DFT results

We ran HSE06+SOC on hole carriers in monoclinic AgScF4 [P21/c] and found that its Seebeck coefficient at 300 K (doping 1e+18 per cm³) is 653 μV/K, its Seebeck coefficient at 300 K (doping 1e+19 per cm³) is 455 μV/K, its Seebeck coefficient at 300 K (doping 1e+20 per cm³) is 263 μV/K and its Seebeck coefficient at 300 K (doping 1e+21 per cm³) is 106 μV/K.

When Li on Zn's site next to Li on Zn's site in InGaZnO4 [P2/m] (an ordered alloy) is calculated with HSE06 (remark: the host may rearrange around Li_Zn–Li_Zn(+1); a lower state of Li_Zn–Li_Zn(+1) may be missing), the net spin moment (charge +1) is 1 μB.

When trigonal Rb3Li2YF9 [P-3m1] is calculated with r²SCAN, the net magnetic moment is 0.07 μB/atom.

We ran r²SCAN on LaNi2Ag3 [P6/mmm] and found that its width of hyperbolic range is 0.00 eV and its mean interband ε2 from 800 to 2500 nm is 52.

When cubic NiRhZn2 [Fm-3m] is calculated with r²SCAN, the nearest neighbours (Ni–Zn) is 2.53 Å and the nearest neighbours (Rh–Zn) is 2.53 Å.

We ran r²SCAN on trigonal LiBF4 [P3121] and found that its largest clamped film e31f is 0.16 C/m² and its largest harvesting figure is 0.76 GPa.

We ran MACE-MPA-0 (machine-learned potential) on monoclinic Mn5Ir [C2/m] (remark: not the ground state) and found that its formation energy is -0.10 eV/atom.

We ran rev-vdW-DF2 on Pd2SiSe4 [I4/m] and found that its calculated band gap is 1.02 eV.

When tetragonal Hf5MnRh4 [P4/mmm] is calculated with r²SCAN, the mean Bader charge (Hf) is 1.51 e, the mean Bader charge (Mn) is -1.12 e and the mean Bader charge (Rh) is -1.61 e.

When orthorhombic SrPdTl2 [Cmcm] is calculated with r²SCAN, the plasma frequency is 4.44 eV, the rms Fermi velocity is 5.98 ×10⁵ m/s, the resistivity times mean free path is 16.3 ×10⁻¹⁶ Ω m², the lowest plasma frequency is 3.93 eV, the highest plasma frequency is 4.87 eV and the resistivity times mean free path along best axis is 13.3 ×10⁻¹⁶ Ω m².

When NdPuZn2Sb2O2 [P4mm] is calculated with r²SCAN, the distance to the next valence band of its spin is 0.00 eV.

When cubic SrF2 is calculated with PBE+D3, the lattice constant a is 5.817 Å. As measured, SrF2 (Fm-3m) has a = 5.8 Å (300 K).

We ran r2SCAN+SOC on hole carriers in orthorhombic Cu2SiSeS2 [Imm2] (remark: The undoped crystal's own electrons and holes change the coefficient by 10 μV/K or more up to 10¹⁹ per cm³ at 600 K and up to 10²⁰ at 900 K, and the second set's often at heavier doping and lower temperature too. Those values, of which some even have their sign reversed, hang on the gap, and on giving electrons and holes the same relaxation time. r2SCAN usually makes a gap too narrow. HSE06 gives these bands a gap of 1.26 eV) and found that its highest power factor over relaxation time (300 K) is 11 ×10¹⁰ W/(m K² s), its highest power factor over relaxation time (600 K) is 20 ×10¹⁰ W/(m K² s) and its highest power factor over relaxation time (900 K) is 29 ×10¹⁰ W/(m K² s).

We ran r²SCAN on V5Si2B [I4/mcm] and found that its shear modulus is 133 GPa and its Young's modulus is 331 GPa.

When holes in Ag2MgScF7 [Imm2] is calculated with HSE06+SOC (remark: The holes are so heavy that they may hop rather than move in bands, which the calculation assumes), the highest power factor over relaxation time (300 K) is 4.3 ×10¹⁰ W/(m K² s), the highest power factor over relaxation time (600 K) is 3.3 ×10¹⁰ W/(m K² s) and the highest power factor over relaxation time (900 K) is 2.8 ×10¹⁰ W/(m K² s).

We ran SCAN+rVV10 on tetragonal MnPd5As [P4/mmm] (up-up-down spin configuration) and found that its net magnetic moment is 0.21 μB/atom.

We ran r2SCAN+rVV10 on CaAgScTe3 [P21/m] and found that its mean electron effective mass is 0.47 m_e.

When orthorhombic BaCu2Se2 [Fddd] is calculated with HSE06, the calculated band gap is 1.60 eV. When BaCu2Se2 (Pnma) is measured, the band gap is 1.8 eV (powder, 295 K, diffuse reflectance).

We ran r²SCAN on monoclinic Cr2N [P2/c] and found that its bulk modulus is 151 GPa. Experimentally, Cr2N (P-31m) has a bulk modulus of 275 GPa.

We ran r2SCAN (on a learned potential's structures, which DFT didn't relax again where its forces were small, with any size correction from that potential's own relaxations) on orthorhombic Ba2IrO5 [Pnma] and found that its migration barrier for interstitial Cu along the easiest path is 0.9 eV.

When holes in Th3N4 [R-3m] is calculated with HSE06+SOC, the highest power factor over relaxation time (300 K) is 13 ×10¹⁰ W/(m K² s), the highest power factor over relaxation time (600 K) is 26 ×10¹⁰ W/(m K² s) and the highest power factor over relaxation time (900 K) is 39 ×10¹⁰ W/(m K² s).

When orthorhombic inverse perovskite Ca3GeO [Pnma] is calculated with r2SCAN+SOC (remark: The undoped crystal's own electrons and holes change the coefficient by 10 μV/K or more up to 10¹⁸ per cm³ at 600 K and up to 10¹⁹ at 900 K, and the second set's often at heavier doping and lower temperature too. Those values hang on the gap, and on giving electrons and holes the same relaxation time. r2SCAN usually makes a gap too narrow. HSE06 gives these bands a gap of 0.65 eV), the undoped Seebeck coefficient (900 K) is 31 μV/K.

When B2 RuAl [Pm-3m] (+3% shear strain between [001] and [110]) is calculated with HSE06, the density of states within about 0.2 eV of the Fermi level is 0.622 states/eV per atom, the mean Fermi velocity is 6.742 10⁵ m/s, the energy relative to the unstrained cell is 4.966 meV/atom and the shear stress is 4.019 GPa.

We ran r²SCAN on DyBi2O4Br [P4/mmm] and found that its strongest infrared line is 269 cm-1, its strongest infrared line's intensity is 4480 km/mol, its total infrared intensity is 6979 km/mol and its highest polar longitudinal frequency is 539 cm-1.

When BaPdP2O7 [C2/m] is calculated with HSE06, the calculated band gap is 3.58 eV.

When orthorhombic Rb2CuVS4 [Fddd] is calculated with r²SCAN, the bulk modulus is 22 GPa.

We ran PBEsol on tetragonal NbRu5Al4 [P4/mmm] and found that its bulk modulus is 224 GPa.

We ran r²SCAN on AgAlO2 [P63/mmc] and found that its bulk over shear modulus is 2.75, its longitudinal sound speed is 6.42 km/s, its transverse sound speed is 3.18 km/s, its mean sound speed is 3.57 km/s, its Debye temperature is 477 K and its minimum lattice thermal conductivity is 1.4 W/(m K).

We ran r²SCAN on monoclinic Ti5TaC5 [C2/m] and found that its interband ε2 (3 eV) is 14 and its interband ε2 (5 eV) is 10.

When orthorhombic In4SnTe7 [Pmn21] is calculated with r2SCAN+rVV10, the net magnetic moment is 0.00 μB/atom.

We ran PBEsol on orthorhombic CaMg2CdO4 [Cmmm] (+3% biaxial strain parallel to (001)) (remark: doubtful: two programs disagree under PBEsol) and found that its lowest optical phonon at the zone centre (negative if imaginary) is -91.17 cm⁻¹.

When orthorhombic Sc2ZrFe [Cmcm] is calculated with r²SCAN, the electrons per atom (filled shells, Sc 3d) is 1.8, the band centre from the Fermi level (filled shells, Sc 3d) is -1.28 eV, the electrons per atom (filled shells, Zr 4d) is 3.2, the band centre from the Fermi level (filled shells, Zr 4d) is -1.41 eV, the electrons per atom (filled shells, Fe 3d) is 6.9 and the band centre from the Fermi level (filled shells, Fe 3d) is -2.05 eV.